| formula | unit cell volume [Å³], measured |
|---|---|
| LiTiS2 (R-3m, hexagonal axes, 12 atoms per cell, powder) | 195 |
| Na3FeO3 (Cc, Z = 8, diffraction) | 786.6 |
| K3HS2O8 (C2/c, Z = 4, 293 K, diffraction) | 795.5 |
| AuZn3 (γ2 cP32, Pm-3n, Z = 8) | 493 |